DFT results

[r²SCAN] Ga4Al3 [P63/m, No. 176]: mean Bader basin volume (Ga) = 21.1 Å³, mean Bader basin volume (Al) = 15.4 Å³
[HSE] Ba3In2PaO9 [P-3m1]: sizes of the largest moments within atomic spheres (O) = 0.25 μB
[r2SCAN+rVV10] Ir (001) bonded to rock salt-type LiF (110): spacing = 2.33 Å
[M06-SX] SnS (tin monosulfide) [P21/m, No. 11]: calculated band gap = 1.14 eV; vs expt.: SnS (orthorhombic, Pnma): band gap = 1.08 eV
[r²SCAN] TbHoZn2As2O2 [P4mm, No. 99]: field gradient Vzz (Zn) = -0.86 ×10²¹ V/m², field gradient's asymmetry (Zn) = 0.44, quadrupole coupling size (Zn) = 2.54 MHz, highest NQR line (Zn) = 0.737 MHz
[GGA-PBEsol] CsCdYF6 [P312, No. 149]: static permittivity = 6.2
[r²SCAN] Zr2Co3Pt [R-3m, No. 166]: elastic constant (C11) = 309 GPa, elastic constant (C12) = 142 GPa, elastic constant (C13) = 114 GPa, elastic constant (C33) = 210 GPa, elastic constant (C44) = 80.8 GPa, elastic constant (C14) = 16.4 GPa
[r²SCAN] CdZnGe2As4 [I-4, No. 82]: energy above hull = 10 meV/atom, cohesive energy = 2.90 eV/atom, density = 5.41 g/cm³
[r2SCAN+rVV10] Tl3InS3 [P21/m, No. 11]: electrons per atom (filled shells, S 3p) = 4.6, band centre from the valence band top (filled shells, S 3p) = -2.25 eV
[r2SCAN+rVV10] CsRbNpS3 [C2/c, No. 15]: other spins edge below the valence band top = 0.72 eV, other spins edge above the conduction band bottom = 1.14 eV
[r²SCAN] BaMgGe [Pnma, No. 62] (remark: doubtful: the gap is so narrow that the bands may be inverted): hole mass (harmonic mean over directions) = 0.200 m_e
[r²SCAN] AgCuHgSnTe4 [I-4, No. 82], external pressure of 2 GPa: lattice constant a = 6.322 Å, lattice constant c = 12.32 Å, density = 6.749 g/cm³, mean distance to the nearest neighbour = 2.626 Å, shortest distance from Ag to its first shell of neighbours = 2.740 Å, longest distance from Ag to its first shell of neighbours = 2.740 Å
[MACE-MPA-0+D3(BJ) (machine-learned potential)] zircon gadolinium vanadate: volume = 14.0 Å³/atom; vs expt.: volume = 13.63 Å³/atom (diffraction)
[r2SCANh] TlAg6Cu6Al11S24 [P1, No. 1]: calculated band gap with spin-orbit coupling = 0.99 eV, density = 3.96 g/cm³, energy above competing phases = 66 meV/atom
[r²SCAN] a-Se47Te30Ge13S10 (remark: a learned potential made the glass): static dielectric constant = 15.614
[r2SCAN shifted to the HSE06 gap] ZnScNpO6 [P-31c, No. 163]: calculated onset above band gap = 0.07 eV, onset of direct absorption at 10 per μm = 3.68 eV, direct absorption at 589 nm = 0.00 per μm, efficiency of an ideal solar cell 0.5 μm thick by direct absorption = 7.1 %